DFT results

r²SCAN gives TiGeO4 (I-4m2) (at 600 K) a κ_lat of 9.8 W m⁻¹ K⁻¹, a κL (isotopically pure) of 9.8 W m⁻¹ K⁻¹, a lattice thermal conductivity at a crystallite size of 100 nm of 7.0 W m⁻¹ K⁻¹, a lattice thermal diffusivity (D_lat) of 2.9 mm²/s, an isochoric volumetric heat capacity of 3.42 MJ/(m³ K) and a heat-capacity-weighted anharmonic phonon linewidth as a percentage of frequency of 3.5.

r²SCAN predicts that MnAlGe (#62) (calculated at 600 K) has a lattice thermal conductivity along the a axis of 1.9 W m⁻¹ K⁻¹, a κL along b of 2.1 W m⁻¹ K⁻¹ and a κph ∥ c of 1.9 W m⁻¹ K⁻¹.

r²SCAN gives scheelite-type AgReO4 (calculated at 300 K) a lattice thermal conductivity along the a axis of 0.87 W m⁻¹ K⁻¹, a κL along b of 0.87 W m⁻¹ K⁻¹ and a κph ∥ c of 0.86 W m⁻¹ K⁻¹.

r2SCAN+U gives Y2NiTiO6 (P21/c) (at 300 K) a κ_lat of 5.3 W m⁻¹ K⁻¹, a κL (isotopically pure) of 5.3 W m⁻¹ K⁻¹, a lattice thermal conductivity at a crystallite size of 100 nm of 3.6 W m⁻¹ K⁻¹, a lattice thermal diffusivity (D_lat) of 1.8 mm²/s, an isochoric volumetric heat capacity of 2.88 MJ/(m³ K) and a heat-capacity-weighted anharmonic phonon linewidth as a percentage of frequency of 2.3.

r2SCAN+U predicts that Sr6YCr(BO3)6 (#148) (calculated at 600 K) has a κ_lat of 1.4 W m⁻¹ K⁻¹, a κL (isotopically pure) of 1.4 W m⁻¹ K⁻¹, a lattice thermal conductivity at a crystallite size of 100 nm of 1.3 W m⁻¹ K⁻¹, a lattice thermal diffusivity (D_lat) of 0.47 mm²/s, an isochoric volumetric heat capacity of 2.92 MJ/(m³ K) and a heat-capacity-weighted anharmonic phonon linewidth as a percentage of frequency of 5.0.

r²SCAN predicts that ZnScAlS4 (Imma) (at 300 K) has a κ_lat of 7.7 W m⁻¹ K⁻¹, a κL (isotopically pure) of 7.7 W m⁻¹ K⁻¹, a lattice thermal conductivity at a crystallite size of 100 nm of 3.8 W m⁻¹ K⁻¹, a lattice thermal diffusivity (D_lat) of 4.0 mm²/s, an isochoric volumetric heat capacity of 1.90 MJ/(m³ K) and a heat-capacity-weighted anharmonic phonon linewidth as a percentage of frequency of 2.2.

r2SCAN+rVV10 gives Y2GeSe4 (#227) (calculated at 300 K) a κ_lat of 1.9 W m⁻¹ K⁻¹, a κL (isotopically pure) of 1.9 W m⁻¹ K⁻¹, a lattice thermal conductivity at a crystallite size of 100 nm of 1.5 W m⁻¹ K⁻¹, a lattice thermal diffusivity (D_lat) of 1.4 mm²/s, an isochoric volumetric heat capacity of 1.39 MJ/(m³ K) and a heat-capacity-weighted anharmonic phonon linewidth as a percentage of frequency of 2.2.

r²SCAN predicts that ordered Hg0.5Zn0.5S (#33) (calculated at 300 K) has a κ_lat of 1.2 W m⁻¹ K⁻¹, a κL (isotopically pure) of 1.2 W m⁻¹ K⁻¹, a lattice thermal conductivity at a crystallite size of 100 nm of 0.84 W m⁻¹ K⁻¹, a lattice thermal diffusivity (D_lat) of 0.71 mm²/s, an isochoric volumetric heat capacity of 1.70 MJ/(m³ K) and a heat-capacity-weighted anharmonic phonon linewidth as a percentage of frequency of 2.9.

r²SCAN predicts that enargite-type Cu3PS4 (calculated at 300 K) has a lattice thermal conductivity along the a axis of 4.4 W m⁻¹ K⁻¹, a κL along b of 4.1 W m⁻¹ K⁻¹ and a κph ∥ c of 5.7 W m⁻¹ K⁻¹.

r2SCAN+rVV10 gives WTe2 (#31) (calculated at 600 K) a κ_lat of 4.6 W m⁻¹ K⁻¹, a κL (isotopically pure) of 4.6 W m⁻¹ K⁻¹, a lattice thermal conductivity at a crystallite size of 100 nm of 3.1 W m⁻¹ K⁻¹, a lattice thermal diffusivity (D_lat) of 2.9 mm²/s, an isochoric volumetric heat capacity of 1.56 MJ/(m³ K) and a heat-capacity-weighted anharmonic phonon linewidth as a percentage of frequency of 1.4.

r2SCAN+U predicts that SrLa3Mn3CrO12 (#146) (calculated at 300 K) has a lattice thermal conductivity along the a axis of 2.0 W m⁻¹ K⁻¹, a κL along b of 2.0 W m⁻¹ K⁻¹ and a κph ∥ c of 2.3 W m⁻¹ K⁻¹.

r2SCAN+U gives BaMnP2O7 (#14) (calculated at 300 K) a lattice thermal conductivity along the a axis of 1.5 W m⁻¹ K⁻¹, a κL along b of 1.6 W m⁻¹ K⁻¹ and a κph ∥ c of 1.0 W m⁻¹ K⁻¹.

r²SCAN gives PrSc3(BO3)4 (#15) (calculated at 600 K) a lattice thermal conductivity along the a axis of 2.0 W m⁻¹ K⁻¹, a κL along b of 2.4 W m⁻¹ K⁻¹ and a κph ∥ c of 1.6 W m⁻¹ K⁻¹.

r2SCAN+rVV10 predicts that Ba3TeSe2 (#164) (calculated at 600 K) has a lattice thermal conductivity along the a axis of 2.3 W m⁻¹ K⁻¹, a κL along b of 2.3 W m⁻¹ K⁻¹ and a κph ∥ c of 2.6 W m⁻¹ K⁻¹.

Experimentally, AlTaO4 (C2/m) has a thermal conductivity of 3.9 W/(m K) (polycrystal, 94.5% dense, 298 K, laser flash with DSC heat capacity). r²SCAN gives AlTaO4 (#30) (calculated at 300 K) a κ_lat of 7.8 W m⁻¹ K⁻¹, a κL (isotopically pure) of 7.8 W m⁻¹ K⁻¹, a lattice thermal conductivity at a crystallite size of 100 nm of 5.0 W m⁻¹ K⁻¹, a lattice thermal diffusivity (D_lat) of 2.7 mm²/s, an isochoric volumetric heat capacity of 2.88 MJ/(m³ K) and a heat-capacity-weighted anharmonic phonon linewidth as a percentage of frequency of 2.0.

r²SCAN gives AgMnSnSe4 (#74) (calculated at 300 K) (remark: metallic, and in good metals electrons carry most of the heat; the lattice part leaves out scattering by electrons, so may be too high) a κ_lat of 1.8 W m⁻¹ K⁻¹, a κL (isotopically pure) of 1.8 W m⁻¹ K⁻¹, a lattice thermal conductivity at a crystallite size of 100 nm of 1.2 W m⁻¹ K⁻¹, a lattice thermal diffusivity (D_lat) of 1.1 mm²/s, an isochoric volumetric heat capacity of 1.64 MJ/(m³ K) and a heat-capacity-weighted anharmonic phonon linewidth as a percentage of frequency of 3.5.

r²SCAN gives tetragonal spinel Zn2GeO4 (calculated at 600 K) a κ_lat of 5.3 W m⁻¹ K⁻¹, a κL (isotopically pure) of 5.4 W m⁻¹ K⁻¹, a lattice thermal conductivity at a crystallite size of 100 nm of 3.4 W m⁻¹ K⁻¹, a lattice thermal diffusivity (D_lat) of 1.4 mm²/s, an isochoric volumetric heat capacity of 3.69 MJ/(m³ K) and a heat-capacity-weighted anharmonic phonon linewidth as a percentage of frequency of 4.6.

r²SCAN predicts that CaAl12O19 (P63mc) (at 300 K) has a lattice thermal conductivity along the a axis of 3.6 W m⁻¹ K⁻¹, a κL along b of 3.6 W m⁻¹ K⁻¹ and a κph ∥ c of 2.3 W m⁻¹ K⁻¹.

r²SCAN gives PdV2O6 (#15) (calculated at 600 K) a lattice thermal conductivity along the a axis of 2.4 W m⁻¹ K⁻¹, a κL along b of 1.7 W m⁻¹ K⁻¹ and a κph ∥ c of 2.3 W m⁻¹ K⁻¹.

r2SCAN+U predicts that AgCoO2 (P63/mmc) (at 300 K) has a κ_lat of 80 W m⁻¹ K⁻¹, a κL (isotopically pure) of 82 W m⁻¹ K⁻¹, a lattice thermal conductivity at a crystallite size of 100 nm of 42 W m⁻¹ K⁻¹, a lattice thermal diffusivity (D_lat) of 29 mm²/s, an isochoric volumetric heat capacity of 2.78 MJ/(m³ K) and a heat-capacity-weighted anharmonic phonon linewidth as a percentage of frequency of 0.40.

r2SCAN+U predicts that Ca2MnTa2O8 (#15) (calculated at 300 K) has a lattice thermal conductivity along the a axis of 1.8 W m⁻¹ K⁻¹, a κL along b of 1.6 W m⁻¹ K⁻¹ and a κph ∥ c of 2.8 W m⁻¹ K⁻¹.

As measured, Lu2SiO5 (C2/c) has a thermal conductivity of 5.3 W/(m K) (monoclinic C, single crystal) and a thermal conductivity of 4.9 W/(m K) (monoclinic, single crystal, 303 K, undoped). r²SCAN gives X2-Lu2SiO5 (calculated at 300 K) a lattice thermal conductivity along the a axis of 3.6 W m⁻¹ K⁻¹, a κL along b of 3.7 W m⁻¹ K⁻¹ and a κph ∥ c of 3.4 W m⁻¹ K⁻¹.

r²SCAN predicts that MgPdTeO6 (#163) (calculated at 600 K) has a lattice thermal conductivity along the a axis of 9.8 W m⁻¹ K⁻¹, a κL along b of 9.8 W m⁻¹ K⁻¹ and a κph ∥ c of 3.0 W m⁻¹ K⁻¹.

r²SCAN gives FeSeS (#31) (calculated at 300 K) a κ_lat of 26 W m⁻¹ K⁻¹, a κL (isotopically pure) of 29 W m⁻¹ K⁻¹, a lattice thermal conductivity at a crystallite size of 100 nm of 15 W m⁻¹ K⁻¹, a lattice thermal diffusivity (D_lat) of 11 mm²/s, an isochoric volumetric heat capacity of 2.40 MJ/(m³ K) and a heat-capacity-weighted anharmonic phonon linewidth as a percentage of frequency of 0.25.